formula; symmetry; system; experimental value; method; result
In3Al2P3As2; Cm; (010) surface, 8.2 Å thick; -; HSE06@PBE; calculated band gap 1.96 eV
BaCeNi2Si2; P-3m1; -; -; PBE; net moment 0.00 μB/atom
LiClO4 (lithium perchlorate); P-43m; -; LiClO4 (Pnma): volume 12.05 Å³/atom (diffraction); HSE06; volume 11.5 Å³/atom
GaBAs2; P-4m2; uniaxially strained by -3.6% along [110], zero transverse strain; -; LDA; "energy relative to the unstrained cell 12.39 meV/atom; uniaxial stress, positive in tension -6.123 GPa"